{"compound": "triclinic Zn2Cr3O8", "space_group": "P-1", "method": "r2SCAN+U", "24 component of the elastic stiffness tensor in Voigt notation [GPa]": -0.4, "25 component of the elastic stiffness tensor in Voigt notation [GPa]": 19.6, "26 component of the elastic stiffness tensor in Voigt notation [GPa]": 2.3, "34 component of the elastic stiffness tensor in Voigt notation [GPa]": -1.2, "35 component of the elastic stiffness tensor in Voigt notation [GPa]": 8.9, "36 component of the elastic stiffness tensor in Voigt notation [GPa]": -3.7}
{"compound": "orthorhombic KPH2S4", "space_group": "I222", "method": "DFT (r2SCAN)", "energy above the hull (EAH) [meV per atom]": 57, "E_coh per atom [eV per atom]": 3.09, "ρ [g/cc]": 2.06}
{"compound": "KC3O5N4H", "space_group": "P-1", "system": "electrons", "method": "HSE06 + spin-orbit coupling", "remark": "The electrons are so heavy that they may hop rather than move in bands, which the calculation assumes", "Seebeck coefficient at 900 K and a carrier concentration of 1e+18 cm⁻³ [μV/K]": -795, "Seebeck coefficient at 900 K and a carrier concentration of 1e+19 cm⁻³ [μV/K]": -597, "Seebeck coefficient at 900 K and a carrier concentration of 1e+20 cm⁻³ [μV/K]": -398, "Seebeck coefficient at 900 K and a carrier concentration of 1e+21 cm⁻³ [μV/K]": -194}
{"compound": "Ba2P2S6", "space_group": "P21/c", "method": "r2SCAN+rVV10", "46 component of the elastic stiffness tensor in Voigt notation [GPa]": -5.3}
{"compound": "monoclinic BaSrMgB2S6", "space_group": "Cm", "system": "-2% (100) biaxial strain", "method": "DFT (r2SCAN)", "calculated direct band gap [eV]": 2.019}
{"compound": "rhombohedral Sc2MnCo3", "space_group": "R-3m", "method": "revTPSS", "atomic volume [Å3/atom]": 13}
{"compound": "rhombohedral Mg2AsH", "space_group": "R-3m", "method": "vdW-DF", "lowest ω_opt(Γ) (< 0 if imaginary) [1/cm]": 205.9}
{"compound": "monoclinic Co2Ni2Pt5", "space_group": "C2/m", "method": "DFT (r2SCAN)", "net magnetic moment μ [μB/atom]": 0.9}
{"compound": "monoclinic K2Cd2F2Br3Cl", "space_group": "Pm", "method": "DFT (r2SCAN)", "formation energy [eV per atom]": -2.0}
{"compound": "monoclinic Sr3Mg7Pd4", "space_group": "C2/m", "method": "DFT (r2SCAN)", "resistivity–mean free path product along the worst axis [×10⁻¹⁶ Ω m²]": 22.3}
{"compound": "orthorhombic UO3", "space_group": "P2_12_12_1", "method": "DFT (r2SCAN)", "calculated minimum direct band gap [eV]": 2.31, "measured": "UO3 (P21): band gap 2.17 eV (experimental value quoted from Idriss)"}
{"compound": "cubic TaC(100) on a TiSi2(010) [Cmcm] substrate", "method": "r2SCAN+rVV10", "ideal work of separation [J m-2]": 2.59, "shortest interatomic distance across the interface [Å]": 1.94, "V_CPD [eV]": -0.20}
{"compound": "monoclinic HfAu4In", "space_group": "C2/m", "method": "DFT (r2SCAN)", "bulk modulus B [GPa]": 132}
{"compound": "KAlSnS4", "space_group": "I-4", "method": "r2SCAN + spin-orbit coupling", "valence-band spin splitting [meV]": 0.00, "spin-orbit-induced spin splitting in the conduction band [meV]": 0.00}
{"compound": "orthorhombic Zr3Ir6Si5", "space_group": "Pmmn", "system": "193Ir Mössbauer effect", "method": "DFT (r2SCAN)", "mean isomer shift δ with respect to metallic iridium [mm/s]": 0.22}
{"compound": "K2PtTeS", "space_group": "Imm2", "method": "r2SCAN+rVV10 shifted to the HSE06 gap", "static refractive index n(0)": 2.43, "electronic contribution to the dielectric constant": 5.89, "RI at 589 nm": 2.68, "long-wavelength Δn": 0.727, "Δn(589 nm)": 1.027, "direct absorption onset at α = 1 μm⁻¹ [eV]": 2.66}